Computed values

According to DFT (PBEsol), Ge4S3Se in P4/mmm has a lowest zone-center optical phonon frequency (negative if imaginary) of -101.2 1/cm.
According to r2SCAN+U, VBO₃ (vanadium borate) in P2₁/m has a stiffness matrix element C44 of 182 GPa, a stiffness matrix element C55 of 39.2 GPa, a stiffness matrix element C66 of 36.7 GPa, a stiffness matrix element C15 of 2.5 GPa, a stiffness matrix element C25 of 0.2 GPa and a stiffness matrix element C35 of 4.7 GPa.
According to DFT (r2SCAN), Ru₂YGe₂ in I4/mmm has a stiffness matrix element C11 of 241 GPa, a stiffness matrix element C12 of 111 GPa, a stiffness matrix element C13 of 99.5 GPa, a stiffness matrix element C33 of 221 GPa, a stiffness matrix element C44 of 58.4 GPa and a stiffness matrix element C66 of 93.2 GPa.
According to DFT (r2SCAN), Y₂O₂Te (yttrium oxytelluride) in I4/mmm has a shear modulus μ of 43 GPa and an E-modulus of 109 GPa.
At the hybrid DFT (HSE06) level, α-stannous oxide in P4/nmm shows a volume per atom of 18 A^3/atom. Experimentally, it has a volume of 17.46 Å³/atom (diffraction).
According to DFT (r2SCAN), orthorhombic antimony triselenide in Pnma has a r2SCAN gap without SOC of 0.52 eV. Measurements on Sb2Se3 (Pnma) find a band gap of 1.2 eV (300 K).
At the DFT (PBEsol) level, AlGaP₂ in R3m (at 6 GPa) shows a volume per atom of 19 A^3/atom.
At the DFT (r2SCAN) level, LiSr3Be3(BO3)3F4 in R3m shows a calculated lowest direct bandgap of 5.72 eV.
According to r2SCAN+rVV10, the 119Sn Mössbauer spectrum of SnS₂ (tin(IV) sulfide) in R3̄m has a Sn IS vs. CaSnO₃ or SnO₂ of 1.07 mm/s, a Mössbauer quadrupole splitting of tin of -0.09 mm/s, a main component V_zz of the EFG tensor at Sn of 1.07 ×10²¹ V/m² and a η_Q(Sn) of 0.00.
At the DFT (r2SCAN) level, Zn₉Ag₂Sr in R3̄m shows a DOS(E_F) of 0.21 per eV per atom.
At the hybrid DFT (HSE06) level, PtGe₃P₂ in P1 shows a calculated VBM–CBM gap of 0.4 eV.
According to DFT (r2SCAN), Co₃Fe₂ in R3̄m has a bulk elastic modulus of 199 GPa.
At the PBEsol+DMFT level, NiSrGe₃ in I4mm shows a maximum dynamically screened moment of a d shell in the paramagnetic state of 0.021 μB, a largest unscreened (instantaneous) d-shell local moment of 0.968 μB and a mass enhancement m*/m of 1.073.
According to DFT (r2SCAN), Ni₈Si₂B in C2/m has an unscreened Drude plasma energy of 3.45 eV, a smallest principal Drude plasma energy ħω_p of 2.78 eV, a lowest plasmon energy of 18.56 eV, a negative of the ratio of the real to the imaginary part of the permittivity at 633 nm of 0.20, a fraction of incident sunlight absorbed by an opaque specimen of 42 % and a visible light transmittance of a 10 nm film of 28 %.
At the DFT (r2SCAN) level, Pu₃RhNa₃S₈ in R3̄m shows an absolute local spin moment on Pu including SOC of 4.32 μB and a net spin moment with SOC of 13.57 μB per formula unit.
At the r2SCAN+rVV10 level, HgLaKBr₆ in P3̄1c shows a main component V_zz of the EFG tensor at K of 0.018 ×10²¹ V/m², a η_Q(K) of 0.00, an absolute value of eQV_zz/h at the potassium nucleus of 0.026 MHz, a highest nuclear quadrupole resonance frequency of potassium of 0.013 MHz, a main component V_zz of the EFG tensor at La of 0.75 ×10²¹ V/m² and a η_Q(La) of 0.00.